Computed values

r2SCAN+U gives Ni2CaO4 (space group P2/c, #13) a volume of 11 Å³ per atom.
HSE gives Cd2SrK2Te4 (space group C2/m, #12) (under biaxial strain of -1.6% in the (010) plane) a volume of 36 Å³ per atom.
r2SCAN+D3 predicts that orthorhombic cesium lead bromide has a volume of 40 Å³ per atom. Experimentally, it has a volume of 39.83 Å³/atom (diffraction).
GGA-PBEsol predicts that Zn2Ca2Sb2O (space group P63/mmc, #194) has a volume of 22 Å³ per atom.